DFT results

Ca2Si5N8 [Cc], holes; r²SCAN + SOC; absolute Seebeck coefficient S(T = 600 K) at doping level N = 1e+18 cm⁻³ 753 μV/K; absolute Seebeck coefficient S(T = 600 K) at doping level N = 1e+19 cm⁻³ 554 μV/K; absolute Seebeck coefficient S(T = 600 K) at doping level N = 1e+20 cm⁻³ 356 μV/K; absolute Seebeck coefficient S(T = 600 K) at doping level N = 1e+21 cm⁻³ 158 μV/K
SnB4O7 [Pmn21], at 300 K; r²SCAN; ω at 50% κph accumulation (100 nm grains) 261 cm⁻¹; ω at 90% κph accumulation (100 nm grains) 550 cm⁻¹
B19 IrW, V_W[0] center, W-rich growth conditions; r²SCAN; unrelaxed defect formation energy 3.64 eV; ΔM_net 0.0 Bohr magnetons
Nb2CuAl3 [P63/mmc]; PET-OMat-S (machine-learned potential); average volume per atom 15 Å³/atom
Ni2CoSb6 [No. 162]; r²SCAN; unscreened Drude plasma frequency ħω_p 3.28 eV; smallest principal value of unscreened ħω_p 2.54 eV; lowest bulk plasmon energy 16.78 eV; solar absorptivity of the opaque material 37 %; VLT (10 nm film) 9 %; hyperbolic bandwidth 0.10 eV
NiKCs4O4 [No. 61]; Boltzmann equation in r²SCAN+U; wave-like tunneling fraction of the lattice thermal conductivity at room temperature from the Boltzmann transport equation with r2SCAN+U 53.86 %; mean relative phonon linewidth at room temperature (BTE, r2SCAN+U) 6.53 %
CdAlAsSe [R3m]; r²SCAN+rVV10 and r²SCAN; effective longitudinal optical phonon frequency 31 meV
Hf2Ir2Co2GaAl [P-4m2]; PET-OMat-S (machine-learned potential); arithmetic mean of the Voigt and Reuss shear moduli 59.76 GPa; VRH-averaged elastic modulus E 162.1 GPa; stiffness matrix element C11 287.0 GPa; stiffness matrix element C12 110.3 GPa; stiffness matrix element C13 165.8 GPa; stiffness matrix element C33 234.1 GPa
Ag5Mg2 [No. 15]; r²SCAN; elastic constant C44 22.3 GPa; elastic constant C55 41.4 GPa; elastic constant C66 22.0 GPa; elastic constant C15 7.6 GPa; elastic constant C25 -16.8 GPa; elastic constant C35 7.7 GPa
PtAs2 [Pa-3], at 300 K; r²SCAN; cubic anharmonic force as a percentage of the harmonic force at classical thermal displacements 12; percentage contribution of four-phonon processes to the scattering of heat-carrying phonons 2; percentage contribution of tunneling to thermal conductivity 0.00
Y(CH3ON)2(HCO2)3 [No. 5]; r²SCAN; average volume per atom 10 Å³/atom [lab value: volume 9.98 Å³/atom (293 K, diffraction)]
ZnPb3Te4 [No. 215]; PET-OMat-S (machine-learned potential); average volume per atom 44 Å³/atom
CuYTe2 [No. 156], (01-12) facet, against: Si; band alignment (HSE06, as a correction to r²SCAN+rVV10) (remark: a learned potential puts a cut that couldn't be used 0.10 J/m² lower); HSE06 conduction band offset at the most stable surface relative to Si 0.54 eV; HSE06 hole injection barrier from silicon at the most stable surface -0.54 eV; minimum band offset relative to silicon (HSE06) -0.54 eV
half-Heusler SnNiHf; PBE+D3; ΔHf -0.6 eV per atom
Ba2CuSb2 [C2/m]; r²SCAN+rVV10; real part ε1 of the complex permittivity for 633 nm light 11; imaginary permittivity ε″ at 633 nm 14
Rh(111) on InTaO4(010) (wolframite structure); r²SCAN+rVV10 (remark: this method failed a lab check: a work of adhesion's change between two substrates); work of separation 1.50 J/m2; adhesion energy Wad (capped at twice the metal's surface energy) 1.50 J/m2; contact angle 116 deg